DFT results

| Compound | Space group | System | Method | Result | lab value |
|---|---|---|---|---|---|
| PbHfSnO6 | P42nm | - | HSE06+D3 | calculated band gap 3.15 eV | - |
| perovskite-type LuRh3B | - | - | r²SCAN | density of states within about 0.2 eV of the Fermi level 0.643 states/eV per atom | - |
| CoAl3O6 | R3 | - | r2SCAN+U | density 4.60 g/cm³; energy above competing phases 22 meV/atom | - |
| karrooite (MgTi2O5) | Cmcm | biaxially strained by +2% in the (100) plane | PET-OMAD-S (machine-learned potential) | volume 11.6 Å³/atom | unstrained MgTi2O5 (Cmcm): volume 11.37 Å³/atom (diffraction) |
| orthorhombic KNaNi2F6 | Cmcm | - | r²SCAN | density 4.01 g/cm³; energy above competing phases 21 meV/atom; cohesive energy 4.24 eV/atom | - |
| trigonal NbTa2 | P-3m1 | - | r²SCAN | lowest optical phonon at the zone centre (negative if imaginary) 99.70 cm⁻¹ | - |
| hcp Cd | - | - | PBEsol+D3(BJ) | volume 19.7 Å³/atom | volume 21.59 Å³/atom (diffraction) |
| 4H-ZnS | - | initial space group P63mc | PET-OMAD-S (machine-learned potential) | elastic Debye temperature 354.4 K | ZnS (sphalerite, F-43m): Debye temperature 341 K (0 K) |
| cubic GaP | - | biaxially strained by +1.6% in the (001) plane | GGA-PBE | static dielectric constant 13.3 | unstrained GaP (zincblende, F-43m): static permittivity 11.1 (298 K) |
| orthorhombic Rb2O2 | Immm | - | r²SCAN | density 3.81 g/cm³; energy above competing phases -96 meV/atom; cohesive energy 2.92 eV/atom | density 3.65 g/cm³ (273 K) |
| CuBiO2 | P4mm | - | PBE+D4 | density of states within about 0.2 eV of the Fermi level 0.184 states/eV per atom; mean Fermi velocity 5.317 10⁵ m/s | - |
| cubic LiNiSb | F-43m | - | phonons alone in r2SCAN, at 300 K | mean free path of electrons at 300 K in r2SCAN 9.7 nm | - |
| RaBaCu4As4 | Cmmm | - | r²SCAN | least plasma energy over polarisations 3.32 eV; share of sunlight that a flat surface absorbs 49 %; plasmonic quality −ε1/ε2 at 555 nm 0.00; reflectance at 555 nm 27 %; contrast of the reflectance between polarisations at 555 nm 35 points | - |
| tetragonal Li6PbSi | P4/mmm | - | r²SCAN | formation energy -0.30 eV/atom | - |
| orthorhombic LiZn2GaO4 | Pmn21 | - | r²SCAN | net magnetic moment 0.00 μB/atom | - |
| rhombohedral Li2Si | R-3m | - | r²SCAN | resistivity at 300 K of a square wire 8 nm wide in r2SCAN 30.5 μΩ cm | - |
| tetragonal KMnCl3 | I4/mcm | - | r2SCAN+U+rVV10 | formation energy -1.91 eV/atom | KMnCl3 (phase not stated): formation enthalpy -223.4 kcal/mol, or -1.938 eV/atom (298 K, solution calorimetry) |
| tetragonal SrTiO3 | I4/mcm | - | r2SCAN, averaged at 300 K | mean hole mass 1.82 mₑ | - |
| Ca4TiSn3O12 | R3 | - | HSE06 | calculated least direct gap 4.88 eV; density 4.82 g/cm³; energy above competing phases 24 meV/atom | - |
| cubic Nb3Ag | Pm-3m | at the lattice parameters of W3Ag | WC | density of states within about 0.2 eV of the Fermi level 1.117 states/eV per atom; mean Fermi velocity 4.346 10⁵ m/s | - |
| Na3SbS4 | I-42m | - | r²SCAN | density 2.30 g/cm³; energy above competing phases 31 meV/atom | - |
| AuSn3 | Pm-3m | - | GGA-PBEsol | lowest optical phonon at the zone centre (negative if imaginary) 14.82 cm⁻¹ | - |
| cubic LuOs2 | Fd-3m | - | r²SCAN | calculated band gap 0.00 eV | LuOs2 (P63/mmc): band gap 0 eV (a metal, no gap) |
| tetragonal Pt2Be | I4/mmm | - | GGA-PBEsol | density 17.70 g/cm³; states at Fermi level 0.36 per eV per atom | - |